Simulation summary

MACE-MPA-0 (machine-learned potential) predicts that monoclinic Rb4Pd2As3P (Pm) has a volume of 31.3 Å³/atom.
r2SCAN meta-GGA gives orthorhombic Er3RuC4 (Immm) a volume of 13.4 Å³/atom.
r2SCAN meta-GGA gives tetragonal Ca2Pt4ZnSi3 (P-4m2) a volume of 17.6 Å³/atom.
HSE06 hybrid DFT predicts that SrBa2Te3 (P-3m1) has a volume of 41.5 Å³/atom.
AM05 gives orthorhombic In3AlAs2P2 (Pmm2) a volume of 25.5 Å³/atom.
Hartree-Fock predicts that monoclinic strontium metatantalate (C2/m) has a volume of 15.1 Å³/atom. In the lab, SrTa2O6 (Pnma) shows a volume of 13.12 Å³/atom (diffraction).
DFT (PBEsol) predicts that ThCr2Si2-type BaPd2As2 (at 4.5 GPa) has a volume of 19.6 Å³/atom.
r2SCAN meta-GGA gives PdCd (P4/mmm) a volume of 16.9 Å³/atom. Experiment gives it a volume of 16.64 Å³/atom (diffraction).